First-principles data

## wurtz-stannite Ag2CdSiS4, -0.8% (010) biaxial strain
PBEsol+D3 results
average volume per atom: 20.9 Å³ per atom

## Na2TlNpS4 [P2/m, monoclinic]
DFT (r2SCAN) results
average volume per atom: 24.4 Å³ per atom

## VAu2 [Cmcm, orthorhombic]
PBE0 results
average volume per atom: 17.1 Å³ per atom
experiment: volume 15.93 Å³/atom (diffraction)

## Cs2Ba3(P2O7)2 [P2_12_12_1, orthorhombic]
BLYP results
average volume per atom: 19.2 Å³ per atom
experiment: volume 17.60 Å³/atom (296 K, diffraction)

## scheelite-type BaWO4 [I4_1/a, tetragonal]
hybrid DFT (HSE06) results
average volume per atom: 17.0 Å³ per atom

## Cs2NiGeBr6 [Fm-3m, cubic]
r2SCAN+U+rVV10 results
average volume per atom: 30.5 Å³ per atom

## Na3CuAgAuC6 [Cm, monoclinic]
optB88-vdW results
average volume per atom: 17.8 Å³ per atom

## Mn12O17F7 [P1]
r2SCAN+U results
average volume per atom: 10.1 Å³ per atom

## Mg3AgAu12 [P4/mmm, tetragonal]
DFT (r2SCAN) results
average volume per atom: 17.3 Å³ per atom

## Ti2PbN [R-3m, rhombohedral]
r2SCAN+SOC results
average volume per atom: 15.2 Å³ per atom

## Be2AuAlO4 [P-3m1, trigonal]
DFT (r2SCAN) results
average volume per atom: 8.9 Å³ per atom

## MnCu8Zn6 [R-3, rhombohedral]
DFT (r2SCAN) results
average volume per atom: 12.7 Å³ per atom

## Sr3Ga2As4 [C2/c, monoclinic]
hybrid DFT (HSE06) results
average volume per atom: 27.1 Å³ per atom

## Sr2VO4Cl [Pbcm, orthorhombic]
DFT (r2SCAN) results
average volume per atom: 17.7 Å³ per atom

## ScTa2Ga4 [I4/mmm, tetragonal], -0.75% (001) biaxial strain
DFT (PBEsol) results
average volume per atom: 16.7 Å³ per atom

## HfZrW2Si2 [Amm2, orthorhombic]
DFT (PBEsol) results
average volume per atom: 16.5 Å³ per atom

## zinc-blende ZnSe [F-43m], +0.75% uniaxial strain along [110]
DFT (r2SCAN) results
average volume per atom: 22.8 Å³ per atom
experiment: unstrained ZnSe (F-43m): volume 22.76 Å³/atom (diffraction)

## SnTe2 [Fd-3m]
rSCAN results
average volume per atom: 33.7 Å³ per atom

## Tl2O [R-3m, rhombohedral]
revPBE+D3 results
average volume per atom: 23.2 Å³ per atom
experiment: volume 22.51 Å³/atom (diffraction)

## Ge3Se4 [C2/m]
r2SCAN+rVV10 results
average volume per atom: 22.6 Å³ per atom

## YAgS2 [P-42_1m, tetragonal]
DFT (PBEsol) results
average volume per atom: 21.0 Å³ per atom

## Sn2Te5 [C2/m, monoclinic]
DFT (r2SCAN) results
average volume per atom: 32.2 Å³ per atom

## Ba3SnO4 [I4/mmm, tetragonal]
hybrid DFT (HSE06) results
average volume per atom: 19.7 Å³ per atom

## BaPdAgGa [R3m, rhombohedral]
TPSS results
average volume per atom: 24.9 Å³ per atom

## Ti6PtIn [Pm-3, cubic]
DFT (r2SCAN) results
average volume per atom: 16.8 Å³ per atom

## CaTi2O(PO4)2 [Pnma, orthorhombic]
r2SCAN+U results
average volume per atom: 12.4 Å³ per atom

## GdCu3Fe4O12 [Im-3]
r2SCAN+U results
average volume per atom: 10.1 Å³ per atom
experiment: volume 9.85 Å³/atom (300 K, diffraction)

## RbMoTeO6 [P312, trigonal], +1% uniaxial strain parallel to [0001]
OFR2 results
average volume per atom: 16.8 Å³ per atom

## Y2Pd3Ga4 [Cmce, orthorhombic]
DFT (r2SCAN) results
average volume per atom: 18.0 Å³ per atom

## ordered Ga0.8Al0.2Sb [Cm, monoclinic], +0.75% uniaxial strain parallel to [0001]
DFT (PBEsol) results
remark: doubtful: it relaxed to a cell whose proportions differ from the given one's by over 8%
average volume per atom: 28.8 Å³ per atom

## Hf5PtZn4 [P4/mmm, tetragonal]
DFT (r2SCAN) results
average volume per atom: 17.8 Å³ per atom

## K4NaCo12Te12 [Cmmm, orthorhombic]
DFT (r2SCAN) results
average volume per atom: 25.8 Å³ per atom